LaY$_{2}$AcSe$_{4}$ (P2/m); r2SCAN+rVV10; interband ε2 (0.5 eV): 38; interband ε2 (0.75 eV): 10; interband ε2 (1 eV): 3.9; interband ε2 (1.25 eV): 2.7; interband ε2 (1.5 eV): 2.3; interband ε2 (2 eV): 2.4
CaRh$_{2}$P$_{2}$ (I4/mmm); DFT (r2SCAN); calculated band gap: 0.0 eV
gold(111)/bismuth tetratitanate (20-1) interface, coincidence cell 2; r2SCAN+rVV10 with HSE06 band edges (remark: this method failed a lab check: a barrier's change between two metals on one substrate); electron barrier: 1.16 eV; hole barrier: 2.40 eV
defect chalcopyrite HgAl$_{2}$Se$_{4}$, temp. 600 K; DFT (r2SCAN); frequency below which heat is carried in 100 nm grains (50%): 31 cm-1; frequency below which heat is carried in 100 nm grains (90%): 102 cm-1
ScPSe$_{2}$S$_{2}$ (P-1); r2SCAN+rVV10; elastic constant (C11): 81.1 GPa; elastic constant (C12): 7.5 GPa; elastic constant (C13): 11.7 GPa; elastic constant (C22): 64.0 GPa; elastic constant (C23): 5.4 GPa; elastic constant (C33): 23.3 GPa
indium monoselenide (0001) (P6$_{3}$/mmc)/CaIn$_{2}$P$_{2}$(0001) junction; r2SCAN+rVV10 with HSE06 band edges; valence offset (film less substrate): -1.05 eV; conduction offset (film less substrate): -1.07 eV
Ca$_{6}$GaN$_{5}$ (P6$_{3}$/mcm); DFT (r2SCAN) (remark: without LO-TO splitting); highest zone-center phonon: 714 cm-1
RhMnBaP2 (I-4m2), Fe-for-Mn substitution, substituted fraction x = 1/5; DFT (r2SCAN); substitution energy: 0.0 eV
CaMg$_{3}$SiN$_{4}$ (I4$_{1}$/a); DFT (r2SCAN); r2SCAN gap without the coupling: 3.09 eV
KNbO$_{3}$ (Amm2), (001)-plane biaxial strain: -2.4%; DFT-PBEsol (remark: without LO-TO splitting); highest zone-center phonon: 624 cm-1 [expt.: unstrained KNbO3 (orthorhombic perovskite, Amm2): highest zone-centre phonon = 601 cm⁻¹ (ceramic, Raman)]
Ta$_{4}$Zn$_{3}$ (P6/mmm); DFT (r2SCAN) (remark: metallic, and in good metals electrons carry most of the heat); bulk over shear modulus: 1.56; longitudinal sound speed: 5.04 km/s; transverse sound speed: 2.96 km/s; mean sound speed: 3.28 km/s; Debye temperature: 389 K; minimum lattice thermal conductivity: 0.96 W/(m K)
half-Heusler TiIrAs, temp. 300 K; DFT (r2SCAN); frequency below which heat is carried (50%): 72 cm-1; frequency below which heat is carried (90%): 137 cm-1
MgCuAl (Amm2); DFT (r2SCAN); unscreened plasma energy of free electrons: 4.27 eV; least unscreened plasma energy over polarisations: 4.13 eV; lowest plasmon: 13.96 eV; plasmonic quality −ε1/ε2 at 633 nm: 0.71; sunlight absorbed by an opaque piece: 25 %; daylight through a 10 nm film: 15 %
BaPt$_{2}$Ga$_{5}$ (Immm); DFT (r2SCAN); elastic constant (C44): 36.5 GPa; elastic constant (C55): 37.7 GPa; elastic constant (C66): 54.7 GPa
K$_{2}$Co$_{2}$F$_{7}$ (Ama2); r2SCAN+U shifted to the HSE06 gap; refractive index at long wavelengths: 1.55; electronic permittivity: 2.41; refractive index at 589 nm: 1.58; birefringence at long wavelengths: 0.041; birefringence at 589 nm: 0.037; onset of direct absorption at 1 per μm: 3.24 eV
BaPa$_{2}$F$_{11}$ (Ibam); DFT (r2SCAN); states at the Fermi level per eV per atom of its element (Ba 5d): 0.002; states at the Fermi level per eV per atom of its element (Pa 6d): 0.016; states at the Fermi level per eV per atom of its element (Pa 5f): 3.78; states at the Fermi level per eV per atom of its element (F 2p): 0.013